Simulation summary

AgAlTe₂(110)/ZnTe(110) | r2SCAN+rVV10 | work of separation W_sep: 0.807 J m⁻² | shortest nearest-neighbour distance across the interface: 2.60 Å | potential step due to the interface dipole: 0.0875 eV
CdCuVO₄ in Cm | DFT-r2SCAN | softest optical mode frequency at q = 0 (negative if unstable): 76.38 1/cm
LaCuSe₂ in P2₁/c | HSE06 with spin–orbit coupling | ratio of electrical conductivity to relaxation time along the highest-conductivity axis at 900 K without doping: 0.00018 ×10¹⁸ per Ω m s | intrinsic conductivity per relaxation time σ/τ at 900 K along the second most conductive axis: 0.00013 ×10¹⁸ per Ω m s | relaxation-time-normalized conductivity at 900 K (undoped, third-highest principal value): 6.9e-05 ×10¹⁸ per Ω m s
CaTeF₆ in C2/m | DFT-HSE06 (remark: without LO-TO splitting) | top zone-centre optical mode: 580 1/cm
Pt₄B in P4/nmm | DFT-r2SCAN | ε1 at 633 nm: -12 | ε″(633 nm): 20
MgVP₂O₇ in P2₁/c | r2SCAN+U | hull distance: 9 meV/atom | density: 3.35 g/cm³
HgCd₂Te₂Se in Cmc2₁, nitrogen atom occupying a tellurium lattice site (NTe), at the defect's most favorable μ limit | r2SCAN+rVV10 with HSE06 band edges | ΔEf(q = 0) with the Fermi energy at the VBM: 4.24 eV | ΔEf(q = -1) with the Fermi energy at the VBM: 4.27 eV
Sc2ZnS in Cmcm | DFT-r2SCAN | formation energy per atom: -1.3 eV per atom
N in P6₃/mmc, under an applied pressure of 1.5 GPa | rev-vdW-DF2 (remark: doubtful: two programs disagree under rev-vdW-DF2) | hole effective mass (harmonic mean over directions): 2.651 m0
Mn₂CoPt in Cmmm, lattice fixed to that of Mn₂CoNi | DFT-r2SCAN (remark: doubtful) | magnetization M: 2.1 μB/atom
Sc₃Cu₂Si₄ in C2/m | DFT-r2SCAN | computed band-gap energy: 0.0 eV
HfTi₄Cu in P4/mmm | DFT-r2SCAN | reflectance at 450 nm: 47 % | reflectance at 550 nm: 58 % | reflectance at 633 nm: 61 % | reflectance at 650 nm: 62 %
TiSn₇O₁₆ in R-3 | r2SCANh | density: 7.31 g/cm³ | energy above the lowest-energy combination of other phases: 125 meV/atom
Sc₄Zr₃O₁₂ in P1 | DFT-HSE06 | computed Eg^dir: 5.78 eV | computed electronic band gap Eg with SOC included: 5.76 eV
PbCr5Se8 in C2/m | DFT-r2SCAN | Fermi-level density of states: 0.19 per eV per atom
VO₂ in P4/ncc | r2SCAN+U | bulk modulus B0: 162 GPa; vs observed: VO2 (monoclinic M1, P21/c): bulk modulus 194 GPa (single crystal, 300 K, single-crystal XRD equation of state)